DFT results

Compound & Space group & System & Functional & Remark & Result & experiment \\
\hline
Ba$_5$Ga$_2$Al$_3$Sn & P$\bar{6}$m2 & (10$\bar{1}$1) facet, Al termination above Ba & r2SCAN & - & work function 2.2 eV & - \\
Co$_5$Ni & P$\bar{6}$2m & - & r2SCAN & - & ρ 9.23 g/cc; formation energy ΔE$_{cp}$ relative to the most competing phases 23 meV atom⁻¹; cohesive energy E$_c$ 4.71 eV atom⁻¹; D(E$_F$) 0.84 per eV per atom & - \\
Ag$_5$(PO$_4$)F$_2$ & Amm2 & - & HSE06 + SOC & - & intrinsic thermopower at 900 K -465 uV/K & - \\
TlSnPS$_4$ & Pna2$_1$ & - & HSEsol & - & calculated direct band gap 2.22 eV; calculated SOC-corrected band gap 2.06 eV; ρ 4.66 g/cc; formation energy ΔE$_{cp}$ relative to the most competing phases -4 meV atom⁻¹ & TlSnPS4 (orthorhombic): density = 4.61 g/cm³ (X-ray density) \\
double perovskite La$_2$MgMnO$_6$ & - & (11$\bar{2}$) facet & r2SCAN+U & - & surface ionization potential 6.2 eV & - \\
C$_{17}$H$_{18}$N$_2$S$_2$ & P$\bar{1}$ & - & r2SCAN+rVV10 & - & m*$_{DOS}$ (electrons) 6.6 m_0; effective density of states at the conduction band edge at 300 K 4.3e+20 cm⁻³; energy of the next conduction band above the lowest one 0.02 eV; hole effective mass 4.7 m_0; m$_h$* (DOS) 5.2 m_0; effective density of states in the valence band at 300 K 3e+20 cm⁻³ & - \\
BaIrO3 & C2/c & - & r2SCAN & - & heat of formation -1.8 eV atom⁻¹ & - \\
Hf3Zr2Al & Cmmm & - & r2SCAN & - & plasma energy ħω_p 3.29 eV; r.m.s. Fermi speed 3.06 ×10⁵ m/s; ρλ 14.7 ×10⁻¹⁶ Ω m²; minimum plasma energy ħω_p 3.01 eV; plasma frequency along the direction where it is highest 3.49 eV; resistivity–mean free path product along the best axis 12.3 ×10⁻¹⁶ Ω m² & - \\
CsHfHTe$_2$ & P2$_1$/m & - & r2SCAN+rVV10 & - & EFG tensor eigenvalue V$_{zz}$ for Cs -5.92 ×10²¹ V/m²; Cs-site field-gradient asymmetry parameter 0.58; absolute value of eQV_zz/h at the cesium nucleus 0.491 MHz; highest pure quadrupole resonance frequency of cesium 0.102 MHz; EFG tensor eigenvalue V$_{zz}$ for Hf -20.6 ×10²¹ V/m²; Hf-site field-gradient asymmetry parameter 0.18 & - \\
CsAgHfTe$_3$ & P2$_1$/m & niobium-on-hafnium substitution ($\mathrm{Nb_{Hf}}$) & r2SCAN+rVV10 with HSE06 band edges & - & charge-state transition level (0/-) referenced to the VBM 0.67 eV; charge-state transition level (0/-) under the CBM 0.10 eV & - \\
frohbergite (iron ditelluride) & - & - & HSE06 & - & calculated electronic band gap 1.1 eV & band gap = 0.35 eV (electrical transport) \\
Zn$_2$TaMoO$_6$ & P2$_1$/m & - & r2SCAN+U & - & total magnetic moment per atom 0.0 μB/atom & - \\
BaPd$_2$Si$_4$ & I4/mmm & - & r2SCAN & - & absorptive part of the interband relative permittivity at 3 eV 7.1; absorptive part of the interband relative permittivity at 5 eV 7.1 & - \\
Ba$_3$LaAg$_4$ & P4/mmm & - & PBEsol & - & calculated electronic band gap 0.0 eV & - \\
Sc$_2$Ge$_2$S$_7$ & C2/m & - & LAK & doubtful: it includes the strain energy of another functional's geometry & heat of formation -1.1 eV atom⁻¹ & - \\
K$_6$O$_2$IBr & P4/mmm & - & r2SCAN+rVV10 & - & VB1–VB2 splitting 0.00 eV & - \\
BaPd$_2$SnSe$_4$ & I$\bar{4}$2m & - & r2SCAN+rVV10 & - & unscreened Drude ħω_p 1.80 eV; smallest eigenvalue of the unscreened plasma frequency tensor 1.18 eV; lowest plasmon energy 13.96 eV; total solar absorptance of an opaque surface 65 %; daylight transmission at 10 nm thickness 50 %; width of the hyperbolic frequency range 0.00 eV & - \\
C$_{15}$H$_{15}$N$_3$OS & P$\bar{1}$ & - & r2SCAN+rVV10 & - & electron effective mass m* 3.30 m_0 & - \\
Mg4RhAg2 & R-3m & - & r2SCAN & - & volume per atom 19 Å³/atom & - \\
Ba3CdZnSc2As2O5 & I-4m2 & (105) surface & r2SCAN & may be polar & surface formation energy 0.9 J/m^2 & - \\
KBa$_4$Bi$_3$O & I4/mcm & - & r2SCAN+rVV10 & - & heat of formation -1.5 eV atom⁻¹ & - \\
Fr$_2$MgH$_4$ & I4/mmm & - & r2SCAN & - & hydrogen 1s occupation number per atom 1.7; hydrogen 1s band centre (filled states only, valence band top at zero) -1.21 eV & - \\
Pr$_2$ZnMnO$_6$ & C2/m & - & r2SCAN+U & - & shortest Mn–O bond length 1.90 Å; shortest Zn–O bond length 2.04 Å; shortest Pr–O bond length 2.38 Å & - \\
C12H14N4O6 & P-1 & - & r2SCAN+rVV10 & - & mean net atomic charge of C from Bader analysis 0.85 e; mean net atomic charge of H from Bader analysis 0.17 e; mean net atomic charge of O from Bader analysis -1.23 e; mean net atomic charge of N from Bader analysis -1.30 e & - \\